Computed values

With PBEsol+DMFT at 600 K with U = 7.4 eV, paramagnetic, we obtain for Li4CoTiO6 (space group C2/m) (u: 7.4, double counting: following, kelvin: 600) a PM-state E_gap (DMFT) of 0.0 eV, a largest PM-state long-lived site magnetic moment along one axis calculated with DMFT of 1.0 Bohr magnetons and a largest equal-time local moment along one axis in DMFT of 1.56 Bohr magnetons.
Calculations on Heusler LiPd2Ge (under uniaxial strain of -2% in the [001] direction) with PBEsol yield a softest optical mode frequency at q = 0 (negative if unstable) of 122.9 1/cm.
With PBEsol, we obtain for Ta2WIr (space group P4/mmm) a softest optical mode frequency at q = 0 (negative if unstable) of 110.0 1/cm.
Calculations on the (100) surface of Si3CGe2 (space group I-4m2) (5.4 Å film) with PBEsol yield a WF of 4.98 eV.
With r2SCAN, we obtain for 10^17 cm⁻³ Mg-doped GaP from growth at 900 °C and anion share 0 a log₁₀(p/cm⁻³) of 16.98, an acceptor binding energy of 0.0392 eV and a dopant supersaturation of -0.554 eV.
With HSE06, we obtain for scheelite-type TlReO4 a theoretical smallest direct band-gap energy Eg,dir of 4.12 eV.
In experiments on BaY2CoO5 (Pnma), the volume is 13.78 Å³/atom (diffraction). With r2SCAN+U, we obtain for BaY2CoO5 (space group Immm) a cell volume per atom of 13.9 Å³ per atom.
Experimentally, Mn2CoGa (F-43m) has a saturation moment per atom of 0.505 μB (polycrystal, SQUID magnetometry at 5 K in 5 T). Calculations on Mn2CoGa (space group R-3m) with r²SCAN yield a largest atomic magnetic moment of 3.61 Bohr magnetons, a μ_0M_s of 0.00 T, an absolute spin polarisation at the Fermi level of 0.0 % and an E(lowest non-FM order) − E(FM) of -91.3 meV per magnetic atom.
Calculations on Pd2CuAu (space group P3m1) (cell parameters taken from Pd2CuIn) with r²SCAN (remark: doubtful) yield a mean density of states in a window of roughly ±0.2 eV centred on EF of 0.691 states/eV per atom.
Calculations on Sr2SiO4 (space group Pnma) with r²SCAN yield a theoretical smallest direct band-gap energy Eg,dir of 4.18 eV.
Calculations on Nb3Te2 (space group I4/mmm) with r2SCAN+rVV10 yield a theoretical density of 7.86 g/cm^3, a ΔE vs. competing phases of -1 meV atom⁻¹, a cohesive energy per atom of 5.48 eV/atom and a total DOS at the Fermi energy of 0.51 per eV per atom.
Calculations on TiCoBi (space group F-43m) with GW (G0W0@PBE) yield a theoretical Eg^dir of 1.914 eV.
Calculations on LiSrBi (space group Pnma) with HSE06 yield a theoretical smallest direct band-gap energy Eg,dir of 1.04 eV and a theoretical band gap with SOC of 0.48 eV.
With PBEsol, we obtain for MgGeO2 (space group R-3m) a softest optical mode frequency at q = 0 (negative if unstable) of -100.2 1/cm.
With HSE06, we obtain for Li7Ag2Bi3 (space group Imm2) a theoretical smallest direct band-gap energy Eg,dir of 0.16 eV.
Calculations on UWO6 (110) (space group P4) with r²SCAN yield a surface semi-local DFT ionization potential (IP) of 8.94 eV and a surface EA (semi-local DFT) of 6.82 eV.